Calculated properties

compound	space group	case	method	result	lab value
BSc3Sn	Pm-3m, cubic	-	PBEsol, quasi-harmonic to first order, at constant pressure	C_p at 300 K (PBEsol) 110.5 J/(mol K)	-
MgPdGa	Pnma	-	PBEsol, quasi-harmonic to first order, at constant pressure, with the electrons' part, if any	C_p at 300 K (PBEsol) 73.2 J/(mol K)	-
F12Na2U3	P3, trigonal	-	PBEsol, quasi-harmonic to first order, at constant pressure, with the electrons' part, if any	C_p at 300 K (PBEsol) 406 J/(mol K)	-
Br2CsISn	P4/mbm, tetragonal	element: Cs	PBEsol, harmonic	ratio of upper to lower edge frequency of the lowest phonon band gap (PBEsol, 1 if no gap) 1; zero-point vibrational energy calculated with PBEsol 11.5 meV atom⁻¹; vibrational entropy at 298 K (PBEsol) 295.5 J/(mol K); PBEsol harmonic phonon heat capacity C_V at 298 K 123.5 J/(mol K); normalized first moment of the Cs partial phonon DOS (PBEsol) 37 cm-1; 1D u_rms (Cs, 298 K, PBEsol) 0.251 Å	-
LaS2Y	P4/mmm, tetragonal	-	PET-OMAD-S (machine-learned potential)	orientation-averaged linear thermal expansion coefficient α_L(300 K) 7.664 ×10⁻⁶ K⁻¹; Grüneisen γ(300 K) 1.286; heat capacity at 300 K under constant pressure 93.64 J/(mol K); standard entropy at 298.15 K 129.28 J/(mol K)	-
FeSi-type AlPt	-	-	PET-OMAD-S (machine-learned potential)	wavenumber of the lowest-lying optical phonon at the Brillouin zone centre (negative if imaginary) 89.64 cm-1; orientation-averaged linear thermal expansion coefficient α_L(300 K) 10.45 ×10⁻⁶ K⁻¹; Grüneisen γ(300 K) 2.186; heat capacity at 300 K under constant pressure 46.54 J/(mol K); standard entropy at 298.15 K 62.94 J/(mol K)	-
LiF (lithium fluoride)	-	-	PBE	orientation-averaged linear thermal expansion coefficient α_L(300 K) 36.06 ×10⁻⁶ K⁻¹; Grüneisen γ(300 K) 1.787; heat capacity at 300 K under constant pressure 43.70 J/(mol K); standard entropy at 298.15 K 37.98 J/(mol K)	linear thermal expansion coefficient = 34.1 10⁻⁶/K (powder, 303 K, X-ray diffraction), Grüneisen parameter = 1.65 (rock salt, low-temperature limit), heat capacity = 40.2 J/(mol K) (300 K), standard entropy = 35.65 J/(mol K) (298.15 K)
I4TlV	P-1, triclinic	-	a learned potential, harmonic, at constant volume, on a structure that the potential relaxed and DFT didn't	harmonic heat capacity at 298 K by a learned potential 146.4 J/(mol K)	-
HNi5Y	P3m1, trigonal	element: H	a learned potential, harmonic, at constant volume, on a structure that the potential relaxed and DFT didn't	harmonic heat capacity at 298 K by a learned potential 141.4 J/(mol K)	-
GaNb5Sb2	I4/mcm, tetragonal	-	PBEsol, quasi-harmonic to first order, at constant pressure, with the electrons' part, if any	C_p at 300 K (PBEsol) 193.6 J/(mol K)	-
B2BeRe6	Pbcn, orthorhombic	-	r2SCAN, harmonic, at constant volume	isochoric heat capacity at 298 K from r2SCAN harmonic lattice dynamics 189.0 J/(mol K)	-
Cu3Au-type Cu3Pd	-	-	PBEsol with the coupling to phonons	electronic specific heat coefficient γ 4.28 mJ/(mol K²)	Cu3Pd (Fm-3m): Sommerfeld coefficient = 3.08 mJ/(mol K²) (disordered)
I2LiTl	I4/mcm, tetragonal	temperature: 300	self-consistent phonons (a learned potential corrected by PBEsol, on DFT's structure as the potential relaxed it when warm)	lattice vibrational contribution to the entropy at 300 K within SCPH on a PBEsol-corrected potential 208.0 J/(mol K); T_min for dynamical stability (SCPH, PBEsol-corrected MLIP) 0.0 K	-
BMo2Si3Ti3	P63/mcm, hexagonal	-	PBEsol, quasi-harmonic to first order, at constant pressure, with the electrons' part, if any	C_p at 300 K (PBEsol) 192.6 J/(mol K)	-
AlRh4Zn3	Im-3m, cubic	-	PBEsol	orientation-averaged linear thermal expansion coefficient α_L(300 K) 9.853 ×10⁻⁶ K⁻¹; Grüneisen γ(300 K) 2.037; heat capacity at 300 K under constant pressure 191.20 J/(mol K); standard entropy at 298.15 K 240.40 J/(mol K)	-
MgPo (magnesium polonide)	P63mc, hexagonal	-	r2SCAN, harmonic	ω_upper/ω_lower of the lowest phonon gap (r2SCAN, 1 for no gap) 2.34; phonon zero-point energy computed with the r2SCAN functional 25.6 meV atom⁻¹; S_vib(298 K, r2SCAN) 86.0 J/(mol K)	-
Ag	Fm-3m	-	PBEsol	orientation-averaged linear thermal expansion coefficient α_L(300 K) 16.37 ×10⁻⁶ K⁻¹; Grüneisen γ(300 K) 2.443; heat capacity at 300 K under constant pressure 25.28 J/(mol K); standard entropy at 298.15 K 41.02 J/(mol K)	linear thermal expansion coefficient = 18.9 10⁻⁶/K (fcc), Grüneisen parameter = 2.4 (300 K, nominal value), heat capacity = 25.3 J/(mol K) (fcc, 293 K), standard entropy = 42.55 J/(mol K) (native silver, 298 K)
Ge2C	I41/amd	-	PBEsol	wavenumber of the lowest-lying optical phonon at the Brillouin zone centre (negative if imaginary) 44.67 cm-1; orientation-averaged linear thermal expansion coefficient α_L(300 K) 4.062 ×10⁻⁶ K⁻¹; Grüneisen γ(300 K) 0.652; heat capacity at 300 K under constant pressure 60.57 J/(mol K); standard entropy at 298.15 K 69.57 J/(mol K)	-
beta-SrSi2	I41/amd	-	PET-OMAD-S (machine-learned potential)	standard entropy at 298.15 K 90.96 J/(mol K)	-
LiPd	P-6m2	-	PET-OMAD-S (machine-learned potential)	wavenumber of the lowest-lying optical phonon at the Brillouin zone centre (negative if imaginary) 188.9 cm-1; orientation-averaged linear thermal expansion coefficient α_L(300 K) 13.62 ×10⁻⁶ K⁻¹; in-plane (⊥ c) coefficient of linear thermal expansion at 300 K 15.68 ×10⁻⁶ K⁻¹; α_c at 300 K 9.498 ×10⁻⁶ K⁻¹; Grüneisen γ(300 K) 1.349; heat capacity at 300 K under constant pressure 44.60 J/(mol K)	-
AlGaN2	R-3m, rhombohedral	-	PET-OMAD-S (machine-learned potential)	wavenumber of the lowest-lying optical phonon at the Brillouin zone centre (negative if imaginary) 197.8 cm-1; orientation-averaged linear thermal expansion coefficient α_L(300 K) 8.143 ×10⁻⁶ K⁻¹; in-plane (⊥ c) coefficient of linear thermal expansion at 300 K 9.140 ×10⁻⁶ K⁻¹; α_c at 300 K 6.149 ×10⁻⁶ K⁻¹; Grüneisen γ(300 K) 1.802; heat capacity at 300 K under constant pressure 74.04 J/(mol K)	-
fcc lanthanum (La)	-	-	PBE	heat capacity at 300 K under constant pressure 26.09 J/(mol K); standard entropy at 298.15 K 58.08 J/(mol K)	La (P63/mmc): standard entropy = 56.9 J/(mol K) (298.15 K, evaluated compilation); La (α, P63/mmc): heat capacity = 27.11 J/(mol K) (298 K)
rock-salt sodium fluoride (NaF)	Fm-3m, cubic	-	PET-OMAD-S (machine-learned potential)	orientation-averaged linear thermal expansion coefficient α_L(300 K) 35.05 ×10⁻⁶ K⁻¹; Grüneisen γ(300 K) 1.624; heat capacity at 300 K under constant pressure 47.72 J/(mol K); standard entropy at 298.15 K 52.28 J/(mol K)	linear thermal expansion coefficient = 36 10⁻⁶/K (NaCl type), Grüneisen parameter = 1.505 (rock salt, 298 K, from expansion, bulk modulus, heat capacity), heat capacity = 46.8 J/(mol K) (298 K), standard entropy = 51.5 J/(mol K) (villiaumite, 298 K)
Pb3Se2Te	P-3m1, trigonal	-	PET-OMAD-S (machine-learned potential)	wavenumber of the lowest-lying optical phonon at the Brillouin zone centre (negative if imaginary) 41.94 cm-1; orientation-averaged linear thermal expansion coefficient α_L(300 K) 24.30 ×10⁻⁶ K⁻¹; in-plane (⊥ c) coefficient of linear thermal expansion at 300 K 27.97 ×10⁻⁶ K⁻¹; α_c at 300 K 16.97 ×10⁻⁶ K⁻¹; Grüneisen γ(300 K) 2.409; heat capacity at 300 K under constant pressure 155.64 J/(mol K)	-
4H-zinc sulfide (ZnS)	-	started as P63mc	PET-OMAD-S (machine-learned potential)	wavenumber of the lowest-lying optical phonon at the Brillouin zone centre (negative if imaginary) 55.92 cm-1; orientation-averaged linear thermal expansion coefficient α_L(300 K) 6.777 ×10⁻⁶ K⁻¹; in-plane (⊥ c) coefficient of linear thermal expansion at 300 K 6.753 ×10⁻⁶ K⁻¹; α_c at 300 K 6.825 ×10⁻⁶ K⁻¹; Grüneisen γ(300 K) 0.794; heat capacity at 300 K under constant pressure 45.24 J/(mol K)	ZnS (cubic, F-43m): linear thermal expansion coefficient = 6.7 10⁻⁶/K; ZnS (hexagonal, P63mc): linear thermal expansion coefficient = 6.5 10⁻⁶/K (in the basal plane); ZnS (phase not stated): Grüneisen parameter = 0.75 (high-temperature value, thermal expansion), heat capacity = 45.8 J/(mol K) (298 K, CVD); ZnS (α (hexagonal), P63mc): linear thermal expansion coefficient = 4.59 10⁻⁶/K (single crystal, along c)
DyMg5CuAg3	R3m	-	PBEsol, quasi-harmonic to first order, at constant pressure, with the electrons' part, if any	C_p at 300 K (PBEsol) 248 J/(mol K)	-
LiIrBeAl	F-43m	element: Be	PBEsol, harmonic, at constant volume	PBEsol harmonic phonon heat capacity C_V at 298 K 82.8 J/(mol K)	-
Ba2Cd(BO3)2	R-3m	-	PBEsol, harmonic	ratio of upper to lower edge frequency of the lowest phonon band gap (PBEsol, 1 if no gap) 1.55; zero-point vibrational energy calculated with PBEsol 77.9 meV atom⁻¹; vibrational entropy at 298 K (PBEsol) 253 J/(mol K); PBEsol harmonic phonon heat capacity C_V at 298 K 197 J/(mol K)	-
Ca3Cd2Tl	P-3m1, trigonal	-	PBEsol	orientation-averaged linear thermal expansion coefficient α_L(300 K) 19.81 ×10⁻⁶ K⁻¹; Grüneisen γ(300 K) 1.460; heat capacity at 300 K under constant pressure 151.80 J/(mol K); standard entropy at 298.15 K 275.58 J/(mol K)	-
Ag4C16Cl7Cs3	Pm, monoclinic	-	a learned potential, harmonic, at constant volume, on a structure that the potential relaxed and DFT didn't	harmonic heat capacity at 298 K by a learned potential 474 J/(mol K)	-
zircon-type lanthanum vanadate (LaVO4)	-	-	PBEsol	wavenumber of the lowest-lying optical phonon at the Brillouin zone centre (negative if imaginary) 80.52 cm-1; orientation-averaged linear thermal expansion coefficient α_L(300 K) 3.300 ×10⁻⁶ K⁻¹; Grüneisen γ(300 K) 0.527; heat capacity at 300 K under constant pressure 114.00 J/(mol K); standard entropy at 298.15 K 127.56 J/(mol K)	LaVO4 (P21/c): linear thermal expansion coefficient = 9.74 10⁻⁶/K (303 to 1173 K, high-temperature powder XRD)
As3B4N	P-43m, cubic	-	PBEsol	orientation-averaged linear thermal expansion coefficient α_L(300 K) 4.449 ×10⁻⁶ K⁻¹; Grüneisen γ(300 K) 0.965; heat capacity at 300 K under constant pressure 129.60 J/(mol K); standard entropy at 298.15 K 107.12 J/(mol K)	-